Computed values

## Pt2 Ru4 Ta1 W1 [C2/m, monoclinic]
HSE06 results
volume: 14.4 Å³/atom

## B2 CoFe [Pm3̄m, cubic]
HSE12s results
net moment: 2.53 μB/atom
experiment: saturation moment per atom 2.5 μB (ordered CsCl type, 298 K, atomically ordered, approximate value)

## Cu1 Ga1 Se1 Te1 [I2₁2₁2₁, orthorhombic]
r2SCAN + SOC results
remark: The undoped crystal's own electrons and holes change the coefficient by 10 μV/K or more up to 10¹⁸ per cm³ at 600 K and up to 10¹⁹ at 900 K, and the second set's often at heavier doping and lower temperature too. Those values, of which some even have their sign reversed, hang on the gap, and on giving electrons and holes the same relaxation time. r2SCAN usually makes a gap too narrow. HSE06 gives these bands a gap of 1.09 eV
undoped Seebeck coefficient (300 K): -582 μV/K
undoped Seebeck coefficient (600 K): -284 μV/K
undoped Seebeck coefficient (900 K): -195 μV/K

## bustamite-type CaFeSi₂O₆
r2SCAN+U results
Curie Weiss temperature: 4.2 K
experiment: CaFeSi2O6 (hedenbergite, monoclinic pyroxene, C2/c): Curie-Weiss temperature 35 K (magnetic susceptibility)

## K3 O4 V1 [I4̄2m, tetragonal]
r²SCAN results
density: 2.40 g/cm³
cohesive energy: 4.62 eV/atom

## Cl7 Sc1 Tl4 [C2/m, monoclinic]
r2SCAN+rVV10 results
volume: 29.4 Å³/atom

## Co1 P2 W1 [P6₃/mmc, hexagonal]
PET-OMat-S (machine-learned potential) results
energy of formation: -0.51 eV/atom

## Al1 Ba1 Ga1 [P4/nmm, tetragonal]
r²SCAN results
unscreened plasma energy of free electrons: 2.64 eV
least unscreened plasma energy over polarisations: 0.98 eV
lowest plasmon: 10.86 eV
sunlight absorbed by an opaque piece: 46 %
daylight through a 10 nm film: 19 %
width of hyperbolic range: 0.13 eV

## Ti2Ni21B6 [Fm-3m]
r²SCAN results
remark: metallic, and in good metals electrons carry most of the heat
bulk over shear modulus: 2.45
longitudinal sound speed: 6.82 km/s
transverse sound speed: 3.51 km/s
mean sound speed: 3.93 km/s
Debye temperature: 549 K
minimum lattice thermal conductivity: 1.7 W/(m K)

## Br5 Cl2 Cs3 Hg2 [I4/mmm, tetragonal]
r2SCAN + SOC results
valence spin splitting: 0.00 meV
valence spin splitting coefficient α: 0.00 eV Å
conduction spin splitting: 0.00 meV
conduction spin splitting coefficient α: 0.00 eV Å

## Ga1 In8 La2 [P4/mmm, tetragonal]
r²SCAN results
electrons per atom (filled shells, La 5d): 2.4
band centre from the Fermi level (filled shells, La 5d): -2.31 eV
electrons per atom (filled shells, La 4f): 0.2
band centre from the Fermi level (filled shells, La 4f): -1.15 eV
electrons per atom (filled shells, In 5s): 1.2
band centre from the Fermi level (filled shells, In 5s): -5.11 eV

## Al₀.₂₅Si₀.₁₂₅O₀.₆₂₅ glass, O-site Cl (Cl_O), mean over sites
HSE06 results
remark: this method missed its lab check; a learned potential made the glass; HSE06 spreads holes too much in silica; only 1 of 6 sites gave a value
vertical level above valence band (charge 0 to +1): 2.08 eV
vertical level below conduction band (charge 0 to +1): 3.69 eV
vertical level above valence band (charge -1 to 0): 0.42 eV
vertical level below conduction band (charge -1 to 0): 5.34 eV

## S5 Se3 Zr4 [Cm, monoclinic]
HSE06+D3(BJ) results
mean electron mass: 0.54 m_e

## Bi2 La6 Ru1 [P6̄2m, hexagonal]
r2SCAN+rVV10 results
quadrupole coupling size (Bi): 48.9 MHz
highest NQR line (Bi): 7.58 MHz

## wurtzite GaN [P63mc], Ca on Ga's site next to In on Ga's site
HSE06 results
binding energy (positive if they attract) (Ca_Ga(+1) + In_Ga(0) → Ca_Ga–In_Ga(+1)): 0.02 eV
binding energy (positive if they attract) (Ca_Ga(0) + In_Ga(0) → Ca_Ga–In_Ga(0)): -0.02 eV
binding energy (positive if they attract) (Ca_Ga(-1) + In_Ga(0) → Ca_Ga–In_Ga(-1)): -0.05 eV

## Fe6 Mg1 Y12 [Im3̄, cubic]
r²SCAN results
electrons outside the atoms per formula unit: 0.67

## (111̄)-oriented MgH₄C₄O₆ surface [C2/c, monoclinic], terminated by MgH over 2 O, from the bulk band edges
r²SCAN results
surface electron affinity: 2.14 eV

## (101̄0)-oriented Ga1 Mg2 surface [P6̄2m, hexagonal], 4.7 Å film
PBEsol+D3(BJ) results
remark: doubtful: it includes the strain energy of another functional's geometry
surface energy: 1.12 J/m2

## Ca4 O19 P6 [P1̄, triclinic]
r²SCAN results
electrons per atom (filled shells, P 3p): 1.1
band centre from the valence band top (filled shells, P 3p): -5.49 eV
electrons per atom (filled shells, O 2p): 5.1
band centre from the valence band top (filled shells, O 2p): -2.75 eV

## Fe2NiRhAs8 [P-1]
r²SCAN results
largest atomic moment: 1.25 μB
magnetisation: 0.00 T
size of the spin polarisation at Fermi level: 0.00 %
lead of parallel spins over the best other order: -25 meV per magnetic atom

## honeycomb Na₂IrO₃
LAK results
spin moment of Ir: 0.51 μB
experiment: ordered moment 0.22 μB (single crystal, for Ir, single-crystal neutron diffraction)

## Ga4 In1 Ti5 [P4/mmm, tetragonal]
r²SCAN results
plasma frequency: 4.35 eV
rms Fermi velocity: 4.26 ×10⁵ m/s
resistivity times mean free path: 11.7 ×10⁻¹⁶ Ω m²
lowest plasma frequency: 2.39 eV
highest plasma frequency: 5.05 eV
resistivity times mean free path along best axis: 8.58 ×10⁻¹⁶ Ω m²

## Ti2GeSi [P21/m]
r²SCAN results
plasma energy: 2.2 eV
root mean square Fermi speed: 0.36 ×10⁶ m/s
states of both spins at Fermi level: 0.23 per eV per atom
electron phonon coupling lambda: 0.12
transport electron phonon coupling: 0.13
phonon energy below which half of the transport coupling lies: 28 meV

## Hf1 N4 Sc1 Y2 [P2/m, monoclinic]
r²SCAN results
electrons per atom (filled shells, N 2p): 4.2
band centre from the Fermi level (filled shells, N 2p): -4.08 eV